First-principles data

γ-calcium metaphosphate; HSE06; optical dielectric constant: 2.44; refractive index: 1.56; birefringence Δn: 0.011; R (below E_g): 0.048; α_e: 9.15 Å³ per formula unit; vs experiment: CaP2O6 (tetragonal): refractive index = 1.588 (anisotropic crystal)
LaMnNi3Al (P-6m2, No. 187); r2SCAN; imaginary part of the interband dielectric function at 3 eV: 13; imaginary part of the interband dielectric function at 5 eV: 6.9
MgGe2O5 (P-1, No. 2); r2SCAN; calculated VBM–CBM gap: 3.5 eV
Fm-3m Pd(100) on C2/c Lu2SiO5(11-1); r²SCAN+rVV10 with HSE06 band edges (remark: this method failed a lab check: a barrier's change between two metals on one substrate); n-type SBH: 3.33 eV; p-type SBH: 3.19 eV
La3YN4 (P2/c); r2SCAN; formation energy relative to the convex hull: 44 meV/atom; crystal binding energy relative to isolated atoms: 5.98 eV atom⁻¹; ρ: 6.61 g/cc
SbP3O4F4 (P1, No. 1); HSE06+D3(BJ) (remark: without LO-TO splitting); highest optical phonon frequency at Γ: 1013 cm^-1
AuCu3 on AlN(10-10); r²SCAN with HSE06 band edges (remark: this method failed its lab check); n-type SBH: 2.99 eV; p-type SBH: 2.62 eV
TiRhAuZn (P4mm, No. 99); r2SCAN; real part of the relative permittivity at 633 nm: -3.4; imaginary part of the dielectric function at 633 nm: 17
Cu2PbTe3 (Imm2, No. 44), same cell size and shape as Cu2SnTe3; r2SCAN; frequency of the lowest Γ-point optical mode (negative values denote imaginary frequencies): 34.73 cm^-1
ferroelectric orthorhombic hafnium oxide, (Ti_Hf–Y_Hf) defect complex; HSE06 (remark: the host may rearrange around Ti_Hf–Y_Hf(+1)); net magnetic moment of the defect with charge +1: 2 μB
CaMnF4 (C2/c, No. 15); r²SCAN+U; mean Ca Bader volume: 11.2 Å^3; mean Mn Bader volume: 10.4 Å^3; mean F Bader volume: 14.2 Å^3
AlGaAs (87.5% Al)–Ge heterointerface on Ge(110); HSE06 + spin-orbit coupling (remark: this method failed a lab check: barrier for electrons); CBO (second layer relative to the first layer): -0.0755 eV
MnZnSi (P4/nmm, No. 129); r²SCAN-L (remark: not the ground state; doubtful: it includes the strain energy of another functional's geometry); ΔE_f: -0.1 eV atom⁻¹
cubic dizirconium carbide (Fd-3m, No. 227); r2SCAN; calculated VBM–CBM gap: 0.0 eV
Mg2MnRuAs2 (Ibam, No. 72); r2SCAN; mean Mg Bader volume: 6.3 Å^3; mean Mn Bader volume: 12.9 Å^3; mean Ru Bader volume: 19.6 Å^3; mean As Bader volume: 28.4 Å^3
MgZnMn4S8 (I-4m2, No. 119); r2SCAN; EFG V_zz (Mg): 0.52 ×10²¹ V/m²; (V_xx − V_yy)/V_zz at the Mg site: 0.00; absolute value of the nuclear quadrupole coupling constant of magnesium: 2.49 MHz; highest zero-field quadrupole resonance frequency of the Mg nuclei: 0.747 MHz; EFG V_zz (Zn): 1.21 ×10²¹ V/m²; (V_xx − V_yy)/V_zz at the Zn site: 0.00
Ti6InGe (Amm2, No. 38); r2SCAN; Bader partial charge averaged over Ti sites: 0.58 e; Bader partial charge averaged over In sites: -1.66 e; Bader partial charge averaged over Ge sites: -1.79 e
La3Y3Bi3Te2Se (Cm, No. 8), pressurized to 1 GPa; HSE06; calculated VBM–CBM gap: 0.0 eV
Rb2LuCuCl6 (Fm-3m, No. 225); r²SCAN+rVV10; closest Cu–Cl contact distance: 2.50 Å; closest Lu–Cl contact distance: 2.56 Å; closest Rb–Cl contact distance: 3.58 Å
RbI(100) on a Bi2Se3(0001) substrate; r²SCAN+rVV10 with HSE06 band edges; VBO (film relative to the substrate): -0.22 eV
NdMnSi2 (Cmcm); r2SCAN; elastic shear modulus: 68.4 GPa; Young's modulus E: 162 GPa; ν: 0.18; ρ: 5.72 g/cc; B: 84.2 GPa; Ranganathan–Ostoja-Starzewski anisotropy index: 0.22
AcAlO3 (Pm-3m, No. 221); HSE06; smallest HSE06 direct gap between the first and second conduction bands near the band edge (up to 5 eV): 0.00 eV
SrCdGa4O8 (Imm2, No. 44); r2SCAN; bulk elastic modulus: 102 GPa
YRhIr (Imma, No. 74); r2SCAN; unscreened intraband plasma energy: 3.08 eV; first (lowest) plasmon energy: 10.22 eV; −ε_1/ε_2 at 633 nm: 0.39; solar absorptance of an opaque sample: 33 %; luminous transmittance of a 10 nm thick film: 16 %; width of the hyperbolic frequency range: 0.00 eV
Na2NpSnO6 (P21/c, No. 14); r²SCAN+U; Sn 5p electron count per atom (filled states): 0.9; normalized first moment of the occupied Sn 5p projected density of states about the VBM: -3.75 eV; O 2p electron count per atom (filled states): 4.8; normalized first moment of the occupied O 2p projected density of states about the VBM: -1.94 eV
V5Ga (Cmmm); PBEsol (remark: without LO-TO splitting); highest optical phonon frequency at Γ: 319 cm^-1
Mg4ZnO5 (C2/m, No. 12); r²SCAN+U, scaled to measurement; r²SCAN+U emission energy E_em of Mn²⁺: 1.69 eV
amorphous Si0.7Nb0.3O1.84N0.2 on 4H-SiC; dielectric-dependent PBE0 (remark: a learned potential made the glass); calculated insulator band gap: 5.916 eV
amorphous LaAlO3, Sn on Al's site, mean over sites; HSE06 (remark: this method failed its lab check; a learned potential made the glass); effective U for charge state 0: -0.87 eV
lanthanum oxybromide (P4/nmm, No. 129); LDA+SOC; volume: 20 Å³ per atom; vs experiment: volume = 21.07 Å³/atom (diffraction)
Ba8IrPdPt2 (Cmmm, No. 65); r2SCAN; intensity reflection coefficient at 450 nm: 30 %; intensity reflection coefficient at 550 nm: 37 %; intensity reflection coefficient at 633 nm: 47 %; intensity reflection coefficient at 650 nm: 50 %
Zr5Pb3Sb (P63/mcm, No. 193); r2SCAN; EFG V_zz (Pb): 14.9 ×10²¹ V/m²; (V_xx − V_yy)/V_zz at the Pb site: 0.91; EFG V_zz (Sb): 24.0 ×10²¹ V/m²; (V_xx − V_yy)/V_zz at the Sb site: 0.00; absolute value of the nuclear quadrupole coupling constant of antimony: 315 MHz; highest zero-field quadrupole resonance frequency of the Sb nuclei: 94.4 MHz